Simulation summary

1. carbon (Fd-3m, no. 227), (001) in-plane biaxial strain of -2%: GLLB-SC hole conductivity effective mass (directional harmonic mean) 0.331 m_0; vs lab value: unstrained C (diamond, Fd-3m): hole mass 1.1 m_e (300 K)
2. wurtzite zinc(II) sulfide, under uniaxial strain of -3% in the [0001] direction: DFT-PBEsol hole conductivity effective mass (directional harmonic mean) 0.379 m_0, E(ε) − E(0) 7.089 meV/atom, uniaxial stress (tension positive) -3.810 GPa; vs lab value: unstrained ZnS (P63mc): hole mass 0.49 m_e (in the basal plane, top)
3. PbCdSSe (P3m1, no. 156): DFT-PBEsol hole conductivity effective mass (directional harmonic mean) 0.485 m_0
4. cadmium(II) telluride, +1.5% equibiaxial strain in (001), other strain components zero: PW91 hole conductivity effective mass (directional harmonic mean) 0.134 m_0; vs lab value: unstrained CdTe (zincblende, F-43m): hole mass 0.66 m_e (77 K)
5. AgScO<sub>2</sub> (P6<sub>3</sub>/mmc, no. 194): DFT-PBEsol hole conductivity effective mass (directional harmonic mean) 1.485 m_0
6. Hf4Ni4Sn3Ge (P-43m): DFT-PBEsol hole conductivity effective mass (directional harmonic mean) 0.541 m_0, G<sub>H</sub> 85.75 GPa, Young's modulus (Voigt–Reuss–Hill average) 214.7 GPa, highest Γ-point phonon frequency of the simulation cell 248.8 cm-1, energy relative to the composition-weighted average of HfNiSn and HfNiGe in their F-43m forms 18.42 meV/atom, Poisson's ratio (Voigt–Reuss–Hill average) 0.252
7. CaCAs<sub>2</sub> (R-3m, no. 166): AM05 hole conductivity effective mass (directional harmonic mean) 0.185 m_0
8. In<sub>4</sub>Ga<sub>2</sub>P<sub>3</sub>As<sub>3</sub> (Cm, no. 8): PBE+rVV10L (remark: doubtful: the gap is so narrow that the bands may be inverted) hole conductivity effective mass (directional harmonic mean) 0.063 m_0
9. GaAl<sub>2</sub>As<sub>3</sub> (I-4m2, no. 119): RPBE hole conductivity effective mass (directional harmonic mean) 0.193 m_0
10. NaAg<sub>3</sub>I<sub>4</sub> (P-43m, no. 215): DFT-PBE hole conductivity effective mass (directional harmonic mean) 0.541 m_0
11. NaInSe<sub>2</sub> (R-3m, no. 166), at the lattice parameters of NaInS<sub>2</sub>: DFT-PBEsol hole conductivity effective mass (directional harmonic mean) 0.566 m_0
12. rock-salt barium monotelluride, (001) in-plane biaxial strain of +2%: revPBE hole conductivity effective mass (directional harmonic mean) 0.297 m_0